Fe3Al (Fm-3m): calculated and measured properties

Bulk modulus
- calculated, PBEsol: 193 GPa
- calculated, optB88-vdW: 179 GPa
- calculated, revPBE+D3: 191 GPa
- calculated, PET-OMat-S (machine-learned potential): 130 GPa
- calculated, vdW-DF-cx: 191 GPa
- calculated, PBE+D3: 189 GPa
- calculated, PBE: 171.4 GPa
- calculated, AM05: 195 GPa
- calculated, r²SCAN: 150 GPa
- calculated, LDA: 204.3 GPa
- calculated, optB86b-vdW: 186 GPa
- calculated, MS2: 179 GPa
- calculated, rVV10: 178 GPa
- calculated, vdW-DF3-opt2: 187 GPa
- expt.: 136 GPa (298 K, isothermal)
- expt.: 147 GPa (sound velocities)
- expt.: 144 GPa (single crystal, single-crystal elastic constants)

Band gap
- calculated, PBEsol: 0.00 eV
- calculated, PBEsol+DMFT: 0.00 eV
- calculated, r²SCAN: 0.00 eV
- calculated, MS-B86bl: 0.00 eV
- calculated, LDA: 0.00 eV
- calculated, LDA (VWN): 0.00 eV
- calculated, r2SCAN+SOC: 0.00 eV
- calculated, HSEsol: 0.00 eV
- calculated, revTPSS: 0.00 eV
- calculated, HSE06: 0.00 eV
- calculated, MVS: 0.00 eV
- calculated, PBE: 0.00 eV
- calculated, PBEsol+SOC: 0.00 eV
- calculated, optB88-vdW: 0.00 eV
- expt.: 0 eV (metallic, no gap)

C11
- calculated, PBE: 194.7 GPa
- calculated, vdW-DF-cx: 236 GPa
- calculated, LDA: 244.3 GPa
- calculated, rVV10: 215 GPa
- calculated, optB86b-vdW: 227 GPa
- calculated, revPBE+D3: 235 GPa
- calculated, vdW-DF3-opt2: 230 GPa
- calculated, rev-vdW-DF2: 226 GPa
- calculated, PBE+D3: 232 GPa
- calculated, optB88-vdW: 215 GPa
- calculated, PET-OMat-S (machine-learned potential): 140.8 GPa
- calculated, PBEsol: 242 GPa
- calculated, MS2: 258 GPa
- calculated, AM05: 248 GPa
- expt.: 179 GPa (sound velocities)